[HSE06] carlfriesite (CaTe3O8): high-frequency dielectric constant ε_∞ = 4.27, optical index n = 2.07, birefringence Δn = 0.282, electronic zero-frequency reflectivity R(0) = 0.121, electronic polarizability α_e = 20.1 Å³ per formula unit; vs measured: refractive index 2.095 (carlfriesite, single crystal, at 589 nm), size of the birefringence 0.208 (at 589 nm, difference of the sodium-light indices of Williams and Gaines)
[evGW@r2SCAN] ZnIn2ZrN4 (I-4, no. 82): calculated E_gap = 2.57 eV